Computed values

According to PBEsol, body-centered cubic elemental barium (Ba) has an average linear thermal expansion coefficient at room temperature of 19.64 ppm/K, a heat-capacity-weighted average of the mode Grüneisen parameters at room temperature of 0.727, an isobaric heat capacity C_p at room temperature of 26.04 J/(mol K) and an entropy at 298.15 K of 62.60 J/(mol K). Experimentally, it has a linear thermal expansion coefficient of 18 10⁻⁶/K (350 K), a Grüneisen parameter of 0.9 (bcc), a heat capacity of 28.2 J/(mol K) (298 K) and a standard entropy of 62.8 J/(mol K) (bcc, 298 K).
According to PET-OMAD-S (machine-learned potential), GaInCdTe4 (I-4) has an average linear thermal expansion coefficient at room temperature of 6.881 ppm/K, a heat-capacity-weighted average of the mode Grüneisen parameters at room temperature of 0.506, an isobaric heat capacity C_p at room temperature of 170.10 J/(mol K) and an entropy at 298.15 K of 318.08 J/(mol K).
At the PBEsol level, B1 lead monoselenide (PbSe) shows an average linear thermal expansion coefficient at room temperature of 19.69 ppm/K, a heat-capacity-weighted average of the mode Grüneisen parameters at room temperature of 2.211, an isobaric heat capacity C_p at room temperature of 51.06 J/(mol K) and an entropy at 298.15 K of 101.56 J/(mol K). Experimentally, it has a linear thermal expansion coefficient of 19.4 10⁻⁶/K (295 K), a Grüneisen parameter of 1.65 (NaCl type), a heat capacity of 50.2 J/(mol K) (298.15 K, evaluated compilation) and a standard entropy of 102.5 J/(mol K) (clausthalite, 298.15 K).
According to PBEsol, rocksalt lanthanum monophosphide (LaP) (Fm-3m) (at 6 gigapascals) has an average linear thermal expansion coefficient at room temperature of 6.198 ppm/K, a heat-capacity-weighted average of the mode Grüneisen parameters at room temperature of 1.200, an isobaric heat capacity C_p at room temperature of 47.04 J/(mol K) and an entropy at 298.15 K of 63.04 J/(mol K). In the lab, LaP (Fm-3m) at ambient pressure shows a heat capacity of 44.36 J/(mol K) (single crystal, 300 K, relaxation calorimetry).
At the PBEsol level, K2S (Fm-3m) shows an average linear thermal expansion coefficient at room temperature of 25.48 ppm/K, a heat-capacity-weighted average of the mode Grüneisen parameters at room temperature of 1.292, an isobaric heat capacity C_p at room temperature of 74.43 J/(mol K) and an entropy at 298.15 K of 117.36 J/(mol K). In the lab, it shows a heat capacity of 74.68 J/(mol K) (298.15 K).
At the PET-OMAD-S (machine-learned potential) level, NaCl-type calcium monotelluride (CaTe) shows an average linear thermal expansion coefficient at room temperature of 13.74 ppm/K, a heat-capacity-weighted average of the mode Grüneisen parameters at room temperature of 1.311, an isobaric heat capacity C_p at room temperature of 49.00 J/(mol K) and an entropy at 298.15 K of 80.64 J/(mol K). As measured, it has a standard entropy of 80.8 J/(mol K) (298 K).
At the PET-OMAD-S (machine-learned potential) level, Pd (Fm-3m) (at 4 GPa) shows an average linear thermal expansion coefficient at room temperature of 9.719 ppm/K, a heat-capacity-weighted average of the mode Grüneisen parameters at room temperature of 2.312, an isobaric heat capacity C_p at room temperature of 24.19 J/(mol K) and an entropy at 298.15 K of 34.35 J/(mol K). Measurements on Pd (Fm-3m) at ambient pressure find a linear thermal expansion coefficient of 11.9 10⁻⁶/K (273 to 373 K, mean coefficient). Measurements on Pd (fcc, Fm-3m) at ambient pressure find a Grüneisen parameter of 2.23, a heat capacity of 26.3 J/(mol K) and a standard entropy of 9.06 cal/(mol K).
At the PBEsol level, Nb3HfC4 (Pm-3m) shows an average linear thermal expansion coefficient at room temperature of 5.416 ppm/K, a heat-capacity-weighted average of the mode Grüneisen parameters at room temperature of 1.811, an isobaric heat capacity C_p at room temperature of 149.76 J/(mol K) and an entropy at 298.15 K of 139.68 J/(mol K).
According to PBEsol, CuRh3 (Pm-3m) has an average linear thermal expansion coefficient at room temperature of 9.369 ppm/K, a heat-capacity-weighted average of the mode Grüneisen parameters at room temperature of 2.297, an isobaric heat capacity C_p at room temperature of 100.52 J/(mol K) and an entropy at 298.15 K of 132.72 J/(mol K).
According to PBE, elemental potassium (K) (Im-3m) (remark: doubtful) has an average linear thermal expansion coefficient at room temperature of 53.71 ppm/K, a heat-capacity-weighted average of the mode Grüneisen parameters at room temperature of 1.093, an isobaric heat capacity C_p at room temperature of 26.67 J/(mol K) and an entropy at 298.15 K of 61.98 J/(mol K). As measured, K (Im-3m) has a linear thermal expansion coefficient of 84 10⁻⁶/K (A2 (bcc), 273 to 323 K), a Grüneisen parameter of 1.34 (bcc), a heat capacity of 7.1 cal/(mol K) (293 K, constant pressure) and a standard entropy of 15.48 cal/(mol K) (298 K).
At the LDA level, B3 beryllium selenide (BeSe) shows an average linear thermal expansion coefficient at room temperature of 6.515 ppm/K, a heat-capacity-weighted average of the mode Grüneisen parameters at room temperature of 0.836, an isobaric heat capacity C_p at room temperature of 39.18 J/(mol K) and an entropy at 298.15 K of 42.58 J/(mol K).
According to PBEsol, cubic columbium carbide (NbC) has an average linear thermal expansion coefficient at room temperature of 5.381 ppm/K, a heat-capacity-weighted average of the mode Grüneisen parameters at room temperature of 1.867, an isobaric heat capacity C_p at room temperature of 37.24 J/(mol K) and an entropy at 298.15 K of 34.02 J/(mol K). In experiments on NbC (Fm-3m), the linear thermal expansion coefficient is 6.6 10⁻⁶/K (fcc (γ)), the heat capacity is 36.8 J/(mol K) (B1) and the standard entropy is 37.26 J/(mol K) (298 K).
At the PET-OMAD-S (machine-learned potential) level, InTe (Fm-3m) shows an average linear thermal expansion coefficient at room temperature of 24.21 ppm/K, a heat-capacity-weighted average of the mode Grüneisen parameters at room temperature of 2.339, an isobaric heat capacity C_p at room temperature of 51.72 J/(mol K) and an entropy at 298.15 K of 100.84 J/(mol K). Experimentally, InTe (I4/mcm) has a heat capacity of 50.68 J/(mol K) (298.15 K, adiabatic calorimetry) and a standard entropy of 102 J/(mol K) (298.15 K, adiabatic calorimetry).
At the PBEsol level, gold (Au) shows an average linear thermal expansion coefficient at room temperature of 14.56 ppm/K, a heat-capacity-weighted average of the mode Grüneisen parameters at room temperature of 3.191, an isobaric heat capacity C_p at room temperature of 25.73 J/(mol K) and an entropy at 298.15 K of 48.02 J/(mol K). In experiments on it, the linear thermal expansion coefficient is 14.2 10⁻⁶/K (298 K, CRC Handbook value), the Grüneisen parameter is 2.91 (high-temperature harmonic limit, corrected to fixed volume, thermal expansion and bulk modulus), the heat capacity is 25.8 J/(mol K) (298 K, commercial high purity) and the standard entropy is 11.35 cal/(mol K) (298 K).
At the PET-OMAD-S (machine-learned potential) level, AlB2-type zirconium boride (ZrB2) shows an average linear thermal expansion coefficient at room temperature of 6.003 ppm/K, a heat-capacity-weighted average of the mode Grüneisen parameters at room temperature of 1.447, an isobaric heat capacity C_p at room temperature of 50.28 J/(mol K) and an entropy at 298.15 K of 38.43 J/(mol K). In experiments on it, the linear thermal expansion coefficient is 6.9 10⁻⁶/K (hexagonal, 293 to 1273 K), the heat capacity is 48.37 J/(mol K) (AlB2 type, 298 K) and the standard entropy is 35.9 J/(mol K) (298 K).
According to PET-OMAD-S (machine-learned potential), rocksalt strontium monoselenide (SrSe) (Fm-3m) has an average linear thermal expansion coefficient at room temperature of 18.03 ppm/K, a heat-capacity-weighted average of the mode Grüneisen parameters at room temperature of 1.670, an isobaric heat capacity C_p at room temperature of 49.86 J/(mol K) and an entropy at 298.15 K of 82.30 J/(mol K).